Calculated properties

## CrSiF6·4H2O [P2_1/c]
r2SCAN+U+rVV10 results
shear modulus: 14.7 GPa
Young's modulus: 37.7 GPa
Poisson ratio: 0.28
density: 2.50 g/cm³
hydrostatic bulk modulus: 25.8 GPa
universal anisotropy index: 2.7

## K4SnAs2F14 [P-1]
r2SCAN shifted to the HSE06 gap results
refractive index at long wavelengths: 1.48
electronic permittivity: 2.19
refractive index at 589 nm: 1.49
birefringence at long wavelengths: 0.054
birefringence at 589 nm: 0.057
Abbe number: 63

## Mo3N3H [P321]
r2SCAN meta-GGA results
bulk modulus: 260 GPa

## ZrNi4Si2(111) slab [P4_2/mnm], NM calculation
r2SCAN meta-GGA results
work function: 4.19 eV

## TiV8Mo3 [P3m1]
r2SCAN meta-GGA results
resistivity times mean free path along worst axis: 32.2 ×10⁻¹⁶ Ω m²

## ZnAsF5 [C2/c]
r2SCAN meta-GGA results
quadrupole coupling size (As): 172 MHz
highest NQR line (As): 86.5 MHz

## Rb3Ac2NpSe6 [C2/m]
r2SCAN+rVV10 results
energy above hull: 6 meV/atom
cohesive energy: 4.59 eV/atom
density: 5.68 g/cm³
formation energy with spin-orbit coupling: -1.967 eV/atom

## IrSbS4 [C2/m], positive charge carriers (holes)
HSE06 + SOC results
Seebeck coefficient at 900 K (doping 1e+18 per cm³): 799 μV/K
Seebeck coefficient at 900 K (doping 1e+19 per cm³): 601 μV/K
Seebeck coefficient at 900 K (doping 1e+20 per cm³): 403 μV/K
Seebeck coefficient at 900 K (doping 1e+21 per cm³): 209 μV/K

## high-pressure clinoenstatite (magnesium metasilicate) [C2/c]
PET-OMat-S (machine-learned potential) results
lowest optical phonon at the zone centre (negative if imaginary): 147.8 cm⁻¹

## Co(O2)F4 [P-1]
r2SCAN+U+rVV10 results
volume: 12.3 Å³ per atom

## AuAsO4 [I-4]
HSE06+BSE results
binding energy of the lowest direct exciton: 1.744 eV
energy of the lowest bright exciton: 2.187 eV

## β-Al0.25In0.25Ga1.5O3/β-AlIn0.25Ga0.75O3 on β-Ga2O3(001)
a dielectric-dependent hybrid + SOC results
remark: this method failed a lab check: barrier for holes
hole barrier from the first layer into the second: 0.134 eV

## CaIr2P2 [P3221], temperature: 600, carriers: electrons, doping: 19
phonons at Γ and the response to a field (r2SCAN+rVV10) results
static permittivity, as AMSET was given it: 43.9
polar phonon's effective energy: 28 meV

## BiNiTe [P3m1]
r2SCAN+rVV10 results
absorption of a small sphere in water (400 to 700 nm): 16 μm²/μm³
absorption of a small sphere in water (700 to 1350 nm): 4.9 μm²/μm³

## La3PtGa5O14 [P321]
r2SCAN meta-GGA results
theoretical band gap: 2.81 eV

## LiHgPdF6 [P4_2nm]
r2SCAN meta-GGA results
formation energy: -1.86 eV per atom

## Nb4VN6 [P6322], double counting: fixed, bands: pbesol, kelvin: 600
PBEsol+DMFT at 600 K with a fixed double counting, paramagnetic results
paramagnet's gap by DMFT: 0.0 eV
mass enhancement by DMFT: 1.83
electronic heat capacity coefficient γ by DMFT, per formula unit: 29.3 mJ/(mol K²)
paramagnet's largest lasting local moment along one axis by DMFT: 0.93 μB
largest instantaneous local moment along one axis by DMFT: 1.87 μB

## CaNd2Po4 [P2/m]
HSE06 hybrid DFT results
remark: 4f levels left out
theoretical band gap: 0.82 eV

## tetragonal zirconia, chlorine at the oxygen position
r2SCAN with HSE06 band edges results
remark: further charges may be stable
emission width at 300 K (hole capture at charge 0): 0.64 eV

## Ti8O15 [P1]
r2SCAN+U shifted to the HSE06 gap results
theoretical onset above band gap: 0.11 eV
onset of direct absorption at 10 per μm: 1.49 eV
direct absorption at 589 nm: 8.9 per μm
efficiency of an ideal solar cell 0.5 μm thick by direct absorption: 28.4 %

## iron orthosilicate olivine
r2SCAN+U results
shear modulus: 45.9 GPa
Young's modulus: 124 GPa
Poisson ratio: 0.35
density: 4.37 g/cm³
hydrostatic bulk modulus: 135 GPa
universal anisotropy index: 0.99
measured: shear modulus = 51.2 GPa (fayalite (olivine), single crystal, Brillouin spectroscopy), Young's modulus = 141 GPa (296 K, from the bulk modulus and Poisson's ratio measured by Chung), Poisson's ratio = 0.332 (295 K, Voigt-Reuss-Hill average of measured elastic constants), density = 4.393 g/cm³ (fayalite, 298 K), bulk modulus = 128 GPa (fayalite, adiabatic)

## ZnBeS2 [Pna2_1], temp. 300 K
r2SCAN meta-GGA results
lattice thermal conductivity within one 100 nm grain (a): 5.4 W/(m K)
lattice thermal conductivity within one 100 nm grain (b): 5.8 W/(m K)
lattice thermal conductivity within one 100 nm grain (c): 5.9 W/(m K)

## TiPd7 [I4/mmm], under biaxial strain of +2.4% in the (100) plane
PET-OMAD-S (machine-learned potential) results
energy relative to the unstrained cell: 9.267 meV/atom
mean in-plane stress, positive in tension: 4.083 GPa

## La3NiCu2 [Pnma]
r2SCAN meta-GGA results
states at the Fermi level per eV per atom of its element (La 5d): 1.24
states at the Fermi level per eV per atom of its element (La 4f): 0.11
states at the Fermi level per eV per atom of its element (Ni 3d): 0.30
states at the Fermi level per eV per atom of its element (Cu 3d): 0.088

## Ni4Au2Ge7 [C2/m]
r2SCAN meta-GGA results
reflectance (450 nm): 59 %
reflectance (550 nm): 60 %
reflectance (633 nm): 61 %
reflectance (650 nm): 61 %

## FeRu2Ir [Pnma]
r2SCAN meta-GGA results
mean Bader basin volume (Fe): 10.0 Å³
mean Bader basin volume (Ru): 13.8 Å³
mean Bader basin volume (Ir): 15.5 Å³

## spiroffite (Mn2Te3O8)
r2SCAN+U results
gap slope with pressure: -107 meV/GPa
theoretical gap slope with log volume: 4.64 eV
log moment slope with log volume: 0.06
hydrostatic bulk modulus: 43.5 GPa

## K2NaTlI4 [P2/m]
rSCAN results
theoretical band gap: 3.74 eV

## cubic antiperovskite Na3OCl, fluorine at the oxygen position, under the most favorable growth conditions for the defect
r2SCAN with HSE06 band edges results
remark: further charges may be stable
formation energy with Fermi level in mid gap: -0.68 eV

## MoRh8 [I4/mmm], under biaxial strain of -3% in the (001) plane
r2SCAN meta-GGA results
strain normal to the (001) plane: 2.931 %

## Ti8C4N [R-3m]
isotropic Eliashberg theory in r2SCAN results
superconducting temperature by isotropic Eliashberg theory: 0.0 K

## BaAg2GeSeS3 [Cm], electrons
HSE06 + SOC results
Seebeck coefficient at 300 K (doping 1e+18 per cm³): -301 μV/K
Seebeck coefficient at 300 K (doping 1e+19 per cm³): -127 μV/K
Seebeck coefficient at 300 K (doping 1e+20 per cm³): -34 μV/K